C₄H₅AgN₂ [P2₁/c, monoclinic] by r2SCAN+rVV10 => bulk over shear modulus 1.65, longitudinal sound speed 4.05 km/s, transverse sound speed 2.34 km/s, mean sound speed 2.60 km/s, Debye temperature 363 K, minimum lattice thermal conductivity 1.1 W/(m K)
ordered Sr₀.₅Ca₀.₅Te₂ [P4/nbm, tetragonal] by r2SCAN+rVV10 => bulk over shear modulus 1.64, longitudinal sound speed 3.62 km/s, transverse sound speed 2.10 km/s, mean sound speed 2.33 km/s, Debye temperature 217 K, minimum lattice thermal conductivity 0.43 W/(m K)
Ba₃Ag₄Zn₄ [Immm, orthorhombic] by r2SCAN meta-GGA (remark: metallic, and in good metals electrons carry most of the heat) => bulk over shear modulus 4.44, longitudinal sound speed 2.85 km/s, transverse sound speed 1.19 km/s, mean sound speed 1.34 km/s, Debye temperature 134 K, minimum lattice thermal conductivity 0.33 W/(m K)
C₂₆H₂₂N₄O₂ [P-1, triclinic] by r2SCAN+rVV10 => bulk over shear modulus 2.68, longitudinal sound speed 3.81 km/s, transverse sound speed 1.90 km/s, mean sound speed 2.13 km/s, Debye temperature 303 K, minimum lattice thermal conductivity 0.97 W/(m K)
Sr₅Ag₅Zn₂ [C2/m, monoclinic] by r2SCAN meta-GGA (remark: metallic, and in good metals electrons carry most of the heat) => bulk over shear modulus 2.76, longitudinal sound speed 3.06 km/s, transverse sound speed 1.51 km/s, mean sound speed 1.70 km/s, Debye temperature 165 K, minimum lattice thermal conductivity 0.36 W/(m K)
Ni₉Al₃C [P4/mmm, tetragonal] by r2SCAN meta-GGA (remark: metallic, and in good metals electrons carry most of the heat) => bulk over shear modulus 2.32, longitudinal sound speed 6.60 km/s, transverse sound speed 3.45 km/s, mean sound speed 3.86 km/s, Debye temperature 520 K, minimum lattice thermal conductivity 1.5 W/(m K)
Nb₉Te₈ [P1, triclinic] by r2SCAN meta-GGA (remark: metallic, and in good metals electrons carry most of the heat) => bulk over shear modulus 1.60, longitudinal sound speed 3.49 km/s, transverse sound speed 2.04 km/s, mean sound speed 2.26 km/s, Debye temperature 232 K, minimum lattice thermal conductivity 0.50 W/(m K)
C₄H₇ON [P-1, triclinic] by r2SCAN+rVV10 => bulk over shear modulus 1.97, longitudinal sound speed 4.02 km/s, transverse sound speed 2.21 km/s, mean sound speed 2.47 km/s, Debye temperature 371 K, minimum lattice thermal conductivity 1.2 W/(m K)
Sr₂Co(SeO₃)₂Cl₂ [P2₁/c, monoclinic] by r2SCAN+U => bulk over shear modulus 2.12, longitudinal sound speed 4.70 km/s, transverse sound speed 2.53 km/s, mean sound speed 2.82 km/s, Debye temperature 331 K, minimum lattice thermal conductivity 0.84 W/(m K)
YSc₂MgRh₄ [R-3m, rhombohedral] by r2SCAN meta-GGA (remark: metallic, and in good metals electrons carry most of the heat) => bulk over shear modulus 2.44, longitudinal sound speed 5.24 km/s, transverse sound speed 2.70 km/s, mean sound speed 3.02 km/s, Debye temperature 351 K, minimum lattice thermal conductivity 0.90 W/(m K)
Ba3SbO6 [P21/c] by r2SCAN meta-GGA => bulk over shear modulus 3.17, longitudinal sound speed 4.68 km/s, transverse sound speed 2.20 km/s, mean sound speed 2.48 km/s, Debye temperature 284 K, minimum lattice thermal conductivity 0.75 W/(m K)
La₂Pd₃Zn₆ [P-62m, hexagonal] by r2SCAN meta-GGA (remark: metallic, and in good metals electrons carry most of the heat) => bulk over shear modulus 4.01, longitudinal sound speed 3.74 km/s, transverse sound speed 1.62 km/s, mean sound speed 1.83 km/s, Debye temperature 204 K, minimum lattice thermal conductivity 0.54 W/(m K)
Na₃SbTe₃ [P2₁3, cubic] by r2SCAN+rVV10 => bulk over shear modulus 1.90, longitudinal sound speed 2.67 km/s, transverse sound speed 1.49 km/s, mean sound speed 1.65 km/s, Debye temperature 157 K, minimum lattice thermal conductivity 0.32 W/(m K)
NaNpN₂ [C2/m, monoclinic] by r2SCAN meta-GGA => bulk over shear modulus 1.70, longitudinal sound speed 4.28 km/s, transverse sound speed 2.46 km/s, mean sound speed 2.73 km/s, Debye temperature 329 K, minimum lattice thermal conductivity 0.84 W/(m K)
La₄Ga₃Si [Pmm2, orthorhombic] by r2SCAN meta-GGA (remark: metallic, and in good metals electrons carry most of the heat) => bulk over shear modulus 1.68, longitudinal sound speed 3.99 km/s, transverse sound speed 2.30 km/s, mean sound speed 2.55 km/s, Debye temperature 252 K, minimum lattice thermal conductivity 0.52 W/(m K)
LaZn₂Ge [P4/mmm, tetragonal] by r2SCAN meta-GGA (remark: metallic, and in good metals electrons carry most of the heat) => bulk over shear modulus 1.58, longitudinal sound speed 4.19 km/s, transverse sound speed 2.46 km/s, mean sound speed 2.72 km/s, Debye temperature 291 K, minimum lattice thermal conductivity 0.65 W/(m K)
8H-BaMnO3 [P63/mmc] by r2SCAN+U => bulk over shear modulus 1.97, longitudinal sound speed 5.58 km/s, transverse sound speed 3.07 km/s, mean sound speed 3.42 km/s, Debye temperature 431 K, minimum lattice thermal conductivity 1.2 W/(m K); vs observed: BaMnO3 (15R hexagonal perovskite, R-3m): Debye temperature 358 K (ceramic, calorimetric, relaxation calorimetry)
Hf₂AsN [R3m, rhombohedral] by r2SCAN meta-GGA (remark: metallic, and in good metals electrons carry most of the heat) => bulk over shear modulus 1.51, longitudinal sound speed 5.41 km/s, transverse sound speed 3.21 km/s, mean sound speed 3.55 km/s, Debye temperature 426 K, minimum lattice thermal conductivity 1.1 W/(m K)
MnRhSi [Pnma, orthorhombic] by r2SCAN meta-GGA (remark: metallic, and in good metals electrons carry most of the heat) => bulk over shear modulus 2.03, longitudinal sound speed 5.90 km/s, transverse sound speed 3.22 km/s, mean sound speed 3.59 km/s, Debye temperature 444 K, minimum lattice thermal conductivity 1.2 W/(m K)
MgGaSn₂ [P4/mmm, tetragonal] by r2SCAN meta-GGA (remark: metallic, and in good metals electrons carry most of the heat) => bulk over shear modulus 6.18, longitudinal sound speed 3.22 km/s, transverse sound speed 1.18 km/s, mean sound speed 1.34 km/s, Debye temperature 140 K, minimum lattice thermal conductivity 0.38 W/(m K)
monoclinic SiP₂O₇ [P2₁/c, monoclinic] by r2SCAN meta-GGA => bulk over shear modulus 1.10, longitudinal sound speed 7.92 km/s, transverse sound speed 5.08 km/s, mean sound speed 5.58 km/s, Debye temperature 745 K, minimum lattice thermal conductivity 2.0 W/(m K)
Zr₃Ni₂PdZn₃ [P-62m, hexagonal] by r2SCAN meta-GGA (remark: metallic, and in good metals electrons carry most of the heat) => bulk over shear modulus 2.84, longitudinal sound speed 5.12 km/s, transverse sound speed 2.51 km/s, mean sound speed 2.82 km/s, Debye temperature 333 K, minimum lattice thermal conductivity 0.89 W/(m K)
C₁₂H₈N₄O [Fdd2, orthorhombic] by r2SCAN+rVV10 => bulk over shear modulus 3.54, longitudinal sound speed 3.45 km/s, transverse sound speed 1.56 km/s, mean sound speed 1.76 km/s, Debye temperature 240 K, minimum lattice thermal conductivity 0.77 W/(m K)
Fe2GaO2(BO3) [Pbam] by r2SCAN+U => bulk over shear modulus 2.97, longitudinal sound speed 7.10 km/s, transverse sound speed 3.42 km/s, mean sound speed 3.85 km/s, Debye temperature 534 K, minimum lattice thermal conductivity 1.7 W/(m K)
ZrTiCu [P4/mmm, tetragonal] by r2SCAN meta-GGA (remark: metallic, and in good metals electrons carry most of the heat) => bulk over shear modulus 2.32, longitudinal sound speed 5.43 km/s, transverse sound speed 2.84 km/s, mean sound speed 3.18 km/s, Debye temperature 367 K, minimum lattice thermal conductivity 0.93 W/(m K)
SrPdCuSb₂ [P4/nmm, tetragonal] by r2SCAN meta-GGA (remark: metallic, and in good metals electrons carry most of the heat) => bulk over shear modulus 3.50, longitudinal sound speed 3.76 km/s, transverse sound speed 1.71 km/s, mean sound speed 1.93 km/s, Debye temperature 202 K, minimum lattice thermal conductivity 0.49 W/(m K)
MoPd₆Ga [P4/mmm, tetragonal] by r2SCAN meta-GGA (remark: metallic, and in good metals electrons carry most of the heat) => bulk over shear modulus 2.46, longitudinal sound speed 5.15 km/s, transverse sound speed 2.64 km/s, mean sound speed 2.96 km/s, Debye temperature 359 K, minimum lattice thermal conductivity 0.96 W/(m K)
NaAgC2 [P4/mmm] by r2SCAN meta-GGA => bulk over shear modulus 2.07, longitudinal sound speed 4.44 km/s, transverse sound speed 2.40 km/s, mean sound speed 2.68 km/s, Debye temperature 303 K, minimum lattice thermal conductivity 0.74 W/(m K)
IrCu₈ [I4/mmm, tetragonal] by r2SCAN meta-GGA (remark: metallic, and in good metals electrons carry most of the heat) => bulk over shear modulus 3.15, longitudinal sound speed 4.86 km/s, transverse sound speed 2.29 km/s, mean sound speed 2.58 km/s, Debye temperature 337 K, minimum lattice thermal conductivity 1.0 W/(m K)
BiCuNiS₃ [P2₁2₁2₁, orthorhombic] by r2SCAN meta-GGA => bulk over shear modulus 2.45, longitudinal sound speed 3.90 km/s, transverse sound speed 2.01 km/s, mean sound speed 2.25 km/s, Debye temperature 250 K, minimum lattice thermal conductivity 0.62 W/(m K)
HfRhZn₂ [Pmmn, orthorhombic] by r2SCAN meta-GGA (remark: metallic, and in good metals electrons carry most of the heat) => bulk over shear modulus 2.61, longitudinal sound speed 4.48 km/s, transverse sound speed 2.26 km/s, mean sound speed 2.53 km/s, Debye temperature 303 K, minimum lattice thermal conductivity 0.81 W/(m K)
SrPdAl [P4/nmm, tetragonal] by r2SCAN meta-GGA (remark: metallic, and in good metals electrons carry most of the heat) => bulk over shear modulus 2.60, longitudinal sound speed 3.25 km/s, transverse sound speed 1.64 km/s, mean sound speed 1.84 km/s, Debye temperature 189 K, minimum lattice thermal conductivity 0.43 W/(m K)